DFT results

Calculations on C4H4N2 (space group No. 14) with HSE06 hybrid DFT yield a calculated band-gap energy of 4.01 eV.
Calculations on Hf1 Se1 Te1 (space group No. 11) with HSE06 hybrid DFT yield a calculated band-gap energy of 0.31 eV.
Calculations on Nd2 Rb3 Sm1 Te6 (space group No. 12) with r2SCAN+rVV10 (remark: 4f levels left out) yield a calculated band-gap energy of 1.54 eV.
With GLLB-SC, we obtain for Br2 N1 P1 (space group No. 36) a calculated band-gap energy of 5.83 eV.
Calculations on B2 Bi1 Ca1 O6 (space group No. 148) with HSE06 hybrid DFT yield a calculated band-gap energy of 0.90 eV.
Calculations on In1 N4 Sc2 Y1 (space group No. 10) with PBE0-1/3 yield a calculated band-gap energy of 3.18 eV.
With WC, we obtain for fcc Ag (ε_[111] = +0.8%, uniaxial) a calculated band-gap energy of 0.00 eV. When unstrained Ag (Fm-3m) is measured, the band gap is 0 eV (a metal, no gap).
With HSE06 hybrid DFT, we obtain for Co1 F6 Sr1 (space group No. 148) a calculated band-gap energy of 3.72 eV.
Calculations on Cr1 O4 Sb1 (space group No. 65) with HSE06 hybrid DFT yield a calculated band-gap energy of 2.98 eV.
With HSE06 hybrid DFT, we obtain for Ho2 O2 S1 (space group No. 164) (remark: 4f levels left out) a calculated band-gap energy of 4.10 eV.
With HSE06+D3(BJ), we obtain for TiS2 (space group R3m) a calculated band-gap energy of 0.35 eV. Measurements on TiS2 (1T, P-3m1) find a band gap of 0.17 eV.
With HISS, we obtain for In1 Lu2 Zr1 (space group No. 123) (lattice fixed to that of Sc2ZrIn) a calculated band-gap energy of 0.00 eV.
With B3LYP, we obtain for As1 Cs3 Nb2 Se11 (space group No. 9) a calculated band-gap energy of 2.42 eV.
Calculations on Au1 Ge1 K1 S3 (space group No. 14) with HSE06 hybrid DFT yield a calculated band-gap energy of 3.16 eV.
Calculations on Ac5 Am1 (space group No. 65) with r2SCAN meta-GGA yield a calculated band-gap energy of 0.00 eV.
Calculations on Ca1 Cl6 K4 (space group No. 167) with HSE06 hybrid DFT yield a calculated band-gap energy of 6.59 eV.